DFT results

r2SCAN run on Sr2CeSnO6 (P21/c) finished: volume per atom = 15 Å³/atom
r2SCAN + spin-orbit coupling run on CsCl2 (I4/mmm) finished: r2SCAN gap with SOC = 2.54 eV
r2SCAN run on grossite CaAl4O7, T = 600 K finished: cubic force at classical thermal amplitudes (% of harmonic) = 20, Γ_4ph as a percentage of Γ_total for heat-carrying phonons = 13, wave-like tunneling share of κ_L in percent = 20
r2SCAN and r2SCAN+rVV10 run on CdZn2Se3 (Cc) finished: wavenumber of the highest-lying longitudinal polar phonon = 243 cm^-1
r2SCAN run on RbCa2NpO6 (R3) finished: energy offset of the second conduction band from the first = 0.87 eV, effective mass of a hole (m*_h) = 8.4 m₀, density-of-states mass m_d* for holes = 6.1 m₀, hole effective density of states (Nv) at 300 K = 3.7e+20 cm⁻³, valence-band separation E_v1 − E_v2 = 0.07 eV
rVV10 run on VOI (P2/c) finished: bulk modulus B_0 = 45 GPa
r2SCAN run on melt-quenched amorphous Si0.75Y0.19Al0.06O1.88 (remark: a learned potential made the glass) finished: form. energy = -3.072 eV/atom
LDA run on Cs4AuCuAs2 (C2/m), +0.75% axial strain in the [100] direction finished: calculated minimum direct band gap = 0.892 eV
r2SCAN run on BaPt5Ga2 (Immm) finished: ε″ (interband, 0.5 eV) = 28, ε″ (interband, 0.75 eV) = 31, ε″ (interband, 1 eV) = 26, ε″ (interband, 1.25 eV) = 26, ε″ (interband, 1.5 eV) = 30, ε″ (interband, 2 eV) = 27
r2SCAN+rVV10 run on amorphous Si71Al29 oxide (remark: a learned potential made the glass) finished: mass per unit volume = 2.37 g/cm3
DD-r2SCANH with spin-orbit coupling run on BaSn2S5 (Pccn), on the r2SCAN+rVV10 structure finished: calculated band gap E_g = 2.9 eV [expt.: BaSn2S5 (orthorhombic): band gap = 2.35 eV (single crystal, approximate value)]
r2SCAN+rVV10 run on Cu2GaAlTe4 (I-4) finished: calculated direct band gap with SOC = 0.94 eV [expt.: Cu2GaAlTe4 (alloy, I-42d): band gap = 1.45 eV (nanostructure)]
r2SCAN run on TmRhGe (Pnma) finished: λ at the reflectance dip = 620 nm, R_min at the reflectivity dip = 42 %
r2SCAN+rVV10 run on cubic YPt3(110)/cubic Mo3Ga(110) finished: work of separation per unit area = 5.47 J m⁻², minimum atom–atom distance between film and substrate = 2.57 angstrom, contact potential difference = 0.93 eV
r2SCAN run on Mg2Hf2Pt3 (R-3m) finished: V_zz at the Mg nucleus = -1.63 ×10²¹ V/m², η_Q(Mg) = 0.00, Mg NQCC (absolute value) = 7.82 MHz, highest ν_NQR(Mg) = 2.35 MHz, η_Q(Hf) = 0.00
HSE06 run on LiCO2 (P21/c), neutral O vacancy (site 1 of 2), 32-atom cell (remark: doubtful) finished: calculated largest energy gap near the Fermi level = 2.968 eV
r2SCAN+rVV10 run on KBa2NpS5 (Immm) finished: unsigned on-site spin magnetic moment (Np, w/ SOC) = 2.11 μ_B
r2SCAN shifted to the HSE06 gap + spin-orbit coupling run on Bi2AlS4I (C2/m) finished: calculated absorption onset energy minus bandgap = 0.07 eV, direct absorption edge (α = 10 μm⁻¹) = 2.39 eV, optical absorption coefficient for vertical transitions at a wavelength of 589 nm = 6.1 per μm, maximum theoretical PV efficiency for a 0.5-micrometer-thick absorber (direct absorption only) = 28.3 %
HSE06 + spin-orbit coupling run on cinnabar HgTe, mobile holes (h⁺) finished: maximum power factor per unit relaxation time (PF/τ) at 300 K = 6.8 ×10¹⁰ W/(m K² s), maximum power factor per unit relaxation time (PF/τ) at 600 K = 18 ×10¹⁰ W/(m K² s), maximum power factor per unit relaxation time (PF/τ) at 900 K = 33 ×10¹⁰ W/(m K² s)
SevenNet-0 (machine-learned potential) run on Sc3Se2S (Immm), -1% axial strain in the [001] direction finished: volume per atom = 20 Å³/atom
r2SCAN+rVV10 run on Rh2Pd6ZnIn7 (Fd-3m) finished: shear modulus = 47 GPa, Young's modulus = 129 GPa
r2SCAN run on PbTiO3 (R-3c) finished: C11 = 312 GPa, C12 = 143 GPa, C13 = 122 GPa, C33 = 327 GPa, C44 = 89.9 GPa, C14 = 20.2 GPa
r2SCAN+rVV10 run on melt-quenched amorphous Zr0.57Sc0.35Sr0.08O1.75 (remark: a learned potential made the glass) finished: harmonic c_V at 100 K = 0.195 J/(g K), harmonic c_V at 150 K = 0.311 J/(g K), harmonic c_V at 200 K = 0.400 J/(g K), harmonic c_V at 250 K = 0.465 J/(g K), harmonic c_V at 300 K = 0.511 J/(g K), harmonic c_V at 400 K = 0.569 J/(g K)
r2SCAN+rVV10 run on BaMgSbH (P3m1) finished: distance to the convex hull = 0.0 meV per atom, E_coh = 3.21 eV/atom, theoretical density = 4.66 g/cm3, heat of formation with spin-orbit effects included = -0.920 eV/atom
PET-OMAD-S (machine-learned potential) run on Ag2HgGeSe2Te2 (Fmm2) finished: heat of formation = -0.1 eV/atom
HSE06 run on BiIBr4 (C2/c) finished: calculated band gap E_g = 2.7 eV
r2SCAN run on Y3In2Ga3O12 (110) (Ia-3d) (remark: perhaps lowered by a distortion) finished: surface energy σ = 2.2 J m⁻²
r2SCAN run on MgCrO4 (C2/m) finished: distance to the convex hull = 14 meV per atom, E_coh = 5.02 eV/atom, theoretical density = 3.15 g/cm3
r2SCAN run on LiHgNpO5 (C2/c) finished: V_zz at the Li nucleus = 0.103 ×10²¹ V/m², η_Q(Li) = 0.60, Li NQCC (absolute value) = 0.099 MHz, highest ν_NQR(Li) = 0.052 MHz, V_zz at the Np nucleus = 117 ×10²¹ V/m², η_Q(Np) = 0.12
r2SCAN run on TiNiCu2 (I4/mmm) finished: spin polarization of the current (negative for minority spin) = 0.00 %, lowest Drude plasma frequency in any crystal direction = 2.23 eV, largest principal plasma frequency = 4.59 eV, bulk resistivity times mean free path, ρ_0λ = 12.7 10⁻¹⁶ Ω m², (ρλ)_min (best transport axis) = 9.3 10⁻¹⁶ Ω m², ρλ along the worst axis = 45.6 10⁻¹⁶ Ω m²
r2SCAN run on Ca4AuIn (P21/m) finished: unscreened Drude plasma frequency ħω_p = 2.29 eV, lowest of the three principal unscreened plasma energies = 2.04 eV, lowest plasmon frequency = 10.36 eV, LSPR quality factor −ε′/ε″ (λ = 633 nm) = 0.65, total solar absorptance of an opaque surface = 37 %, daylight transmittance of a 10 nm film = 40 %
SevenNet-0 (machine-learned potential) run on CdInAlSe4 (I-4) finished: G_H = 13.52 GPa, modulus of elasticity (Hill average) = 34.19 GPa, stiffness matrix element C11 = 34.26 GPa, stiffness matrix element C12 = 15.78 GPa, stiffness matrix element C13 = 19.97 GPa, stiffness matrix element C33 = 39.68 GPa